Within r2SCAN+rVV10 with HSE06 band edges, the La4O4Se3 (100)/CaSe (100) heterointerface is found to have an Ev(La4O4Se3) - Ev(CaSe) of -0.254 eV and an Ec(La4O4Se3) - Ec(CaSe) of -0.872 eV.

Within r2SCAN+rVV10, orthorhombic RbBaTaS4 (Pnma) is found to have a calculated Eg (direct) of 2.78 eV and a calculated Eg (with SOC) of 2.76 eV.

Within Boltzmann equation in r2SCAN, Ag2InGaTe4 (I-4) is found to have a ratio of κL in the most conductive direction to that in the least conductive at room temperature (Boltzmann transport, r²SCAN) of 1.03, a κ_lat along the lowest-conductivity axis (T = 300 K, BTE, r²SCAN) of 1.67 W/mK, a r2SCAN average phonon linewidth-to-frequency ratio at room temperature of 4.0 % and an orientation-averaged phonon thermal conductivity at room temperature from r²SCAN Boltzmann transport calculations of 1.71 W/mK.

Within DFT-r2SCAN, Sc3AgAl (Cmcm) is found to have a theoretical density of 4.27 g/cc.

cubic hafnium(IV) nitride was studied in r2SCAN+D3(BJ), where its E_f equals -1.9 eV/atom.

Sc2PtSn (P21/m) was studied in DFT-r2SCAN, where its incompressibility equals 103 GPa.

tetragonal BaCuSn3 (I4mm) was studied in r2SCAN+rVV10, where its weighted surface energy of the Wulff shape equals 0.705 J m⁻², its equilibrium morphology flatness equals 1, its elongation ratio of the Wulff shape equals 1.09, its Wulff crystal sphericity equals 0.94 and its formation energy at a particle size of 5 nm equals -0.311 eV/atom.

monoclinic hafnium oxide was studied in QSGW with the vertex, where its quasiparticle band gap from QSGW including vertex corrections equals 6.94 eV and its Eg^dir (QSGW + vertex) equals 7.02 eV. When it is measured, the band gap is 5.8 eV (monoclinic) and the smallest direct gap is 5.61 eV (monoclinic, powder, 300 K, diffuse reflectance).

Within DFT-r2SCAN, the (0001) surface of Sc3Sn (P63/mmc) is found to have a specific surface energy of 1.2 J m⁻².

orthorhombic Sr3Ni3Si7 (Amm2) was studied in DFT-r2SCAN, where its incompressibility equals 92 GPa.

the interface of Si with Ge on a (001) Si0.92Sn0.08 substrate was studied in HSE06 + SOC, where its Ec(Ge) - Ec(Si) equals 0.644 eV, its Ev(Si) - Ev(Ge) equals -0.838 eV, its calculated band gap Eg of Si equals 0.857 eV and its calculated band gap Eg of Ge equals 0.663 eV. Measurements on the interface of Ge with Si find a valence band offset of 0.17 eV (in size, Ge grown on crystalline Si, Ge likely amorphous, synchrotron photoemission). Measurements on the interface of Si with Ge find a conduction band offset of 0.222 eV (in size, 298 K, n-Ge on p-Si heterojunction, capacitance-voltage).

A strontium monovacancy in tetragonal Sr2TiO3F2 (P4/nmm) (growth environment most conducive to this defect, lattice site 2c (0.25, 0.25, 0.4)) was studied in r2SCAN with HSE06 band edges (remark: further charges may be stable), where its ΔEf(q = -1) with the Fermi energy at the VBM equals 2.69 eV and its ΔEf(q = -2) with the Fermi energy at the VBM equals 3.75 eV.